According to r²SCAN, CRh3Y (Pm-3m) has an E_form of -0.55 eV per atom. At the r²SCAN level, BaCa2PdSr (P4/mmm) shows an E_form of -0.28 eV per atom. According to r²SCAN, Cr11Cs2Rb8Te16 (Cm) has an E_form of -0.73 eV per atom. At the MACE-MPA-0+D3(BJ) (machine-learned potential) level, Na3O4Re (Imm2) shows an E_form of -1.68 eV per atom. At the optB88-vdW level, ordered TiPtGe0.5Si0.5 (R3m) (remark: doubtful: it includes the strain energy of another functional's geometry) shows an E_form of -0.88 eV per atom. According to vdW-DF-cx, Br6KV (C2/m) (remark: doubtful: it includes the strain energy of another functional's geometry) has an E_form of -1.15 eV per atom. According to GGA-PBE, rock-salt NV has an E_form of -0.97 eV per atom. When NV (Fm-3m) is measured, the formation enthalpy is -217.2 kJ/mol, or -1.126 eV/atom (298 K). At the GGA-PBEsol level, ordered Ba0.5Ca0.5Se0.25S0.25Te0.5 (P-1) (superlattice with 2/2 periodicity) shows an E_form of -1.87 eV per atom. According to r²SCAN, AlMnPt2 (I4/mmm) has an E_form of -0.88 eV per atom. According to r²SCAN, Pt3Rh2Zn3 (P2/m) has an E_form of -0.42 eV per atom. At the GGA-PBEsol level, BiPSc2 (P63/mmc) shows an E_form of -1.15 eV per atom. According to vdW-DF3-opt2, ClI (P21/c) has an E_form of -0.26 eV per atom. In experiments on it, the formation enthalpy is -8.44 kcal/mol (α, 298 K). According to HSE, GaAlNP (Pmc21) has an E_form of -0.64 eV per atom. According to r²SCAN, H6IrKRb2 (Fm-3m) has an E_form of -0.46 eV per atom. According to r²SCANh, Cd15Mg8S24Zn (P1) has an E_form of -1.13 eV per atom. At the r²SCAN level, L12 Rh3Sc shows an E_form of -0.65 eV per atom. Experimentally, it has a formation enthalpy of -0.536 eV per atom (by direct synthesis calorimetry). At the r²SCAN+rVV10 level, a random alloy of Mg0.622Zn0.378Se (F-43m) shows an E_form of -1.20 eV per atom. According to r²SCAN, ordered Ba0.5Sr0.5Ga2O4 (Imm2) has an E_form of -2.47 eV per atom. At the PBE+D3 level, La3LuSe6 (Pnnm) shows an E_form of -2.03 eV per atom. At the r²SCAN+rVV10 level, C28H26CuN4O6 (P-1) shows an E_form of -0.22 eV per atom. According to optB88-vdW, rock-salt OU has an E_form of -2.52 eV per atom. According to r²SCAN, a disordered solid solution of Ti0.375Al0.625N (P63mc) has an E_form of -1.48 eV per atom. According to PET-OMat-S (machine-learned potential), CoS2Ti (P-31m) has an E_form of -0.82 eV per atom. At the r²SCAN level, IrO4Rb3 (I4/mmm) shows an E_form of -1.36 eV per atom.